In experiments on LiIn (Fd-3m), the volume is 19.53 Å³/atom (diffraction). With r2SCAN+rVV10, we obtain for LiIn (Fd-3m) a volume of 19.6 Å^3/atom.

Experimentally, MgTe (P63mc) at ambient pressure has a volume of 32.42 Å³/atom (diffraction). With SevenNet-0 (machine-learned potential), we obtain for MgTe (F-43m) (at 4.5 GPa) a volume of 31.0 Å^3/atom.